Reported measurements

When LiOsF6 (R-3, hexagonal axes, Z = 3, 299 K, synchrotron powder XRD) is measured, the cell volume V is 307.3 Å³.
Researchers measured Tb2Al3Si2 (C2/m, 14 atoms per cell, diffraction) and found that its cell volume V is 267.7 Å³.
When CeTe2 (Cu2Sb type, P4/nmm, 6 atoms per cell) is measured, the cell volume V is 186.3 Å³.
Researchers measured Cd3As2 (D5_9, P42/nmc, 40 atoms per cell) and found that its cell volume V is 1016 Å³.
Researchers measured Co21Hf2B6 (Cr23C6 type (tau), Fm-3m, 116 atoms per cell) and found that its cell volume V is 1182 Å³.
When Gd2Mo2O7 (Fd-3m, 88 atoms per cell, 300 K, neutron powder diffraction) is measured, the cell volume V is 1108 Å³.
Researchers measured Ce3PdIn11 (tetragonal Ce3PdIn11 type, P4/mmm, 15 atoms per cell, single crystal, single-crystal X-ray diffraction) and found that its cell volume V is 371.5 Å³.
When PH3O4 (P212121, 64 atoms per cell, 295 K, diffraction) is measured, the cell volume V is 540.1 Å³.
Researchers measured Al2SiO5 (P-1, Z = 4, 298 K, diffraction) and found that its cell volume V is 293.6 Å³.
When CsLuS2 (R-3m, hexagonal axes, 12 atoms per cell) is measured, the cell volume V is 328 Å³.
When LaAg (Pm-3m, Z = 1, 295 K) is measured, the cell volume V is 55.52 Å³.
When Li2GaIr (Fm-3m, Z = 4, diffraction) is measured, the cell volume V is 220.2 Å³.